DFT results

LiMo3Se3 (lithium molybdenum selenide) (space group No. 176) by r2SCAN+rVV10 -> volume per atom 21.6 Å^3/atom
CaF2 (calcium fluoride) (space group No. 225), at 8 GPa by GW (G0W0 from PBE) -> calculated band gap Eg 11.09 eV; vs measured: CaF2 (Fm-3m) at ambient pressure: band gap = 12.0 eV
Ca2CrSbO6 (space group No. 163) by r2SCAN+U -> volume per atom 12.5 Å^3/atom
LiBaAuSbAs (space group P4/nmm) by PBEsol -> room-temperature resistivity 31.8 micro-ohm cm
3C-SiC (space group F-43m), (110) surface, 4.6 Å film, hydrogen-capped by PBE0@PBE -> surface ionisation energy 6.24 eV
RbTl4Cl5 (space group No. 4) by r2SCAN+rVV10 -> theoretical density 5.74 g cm⁻³, formation energy ΔEcp relative to the most competing phases 40 meV per atom, E_coh per atom 3.07 eV atom⁻¹
Ga (gallium) (space group No. 166) by r2SCAN+rVV10 -> volume per atom 18.1 Å^3/atom; vs measured: Ga (Cmcm): volume = 18.68 Å³/atom (257 K, diffraction)
KCN (space group P21/m) by r2SCAN -> net spin moment 0.00 Bohr magnetons per atom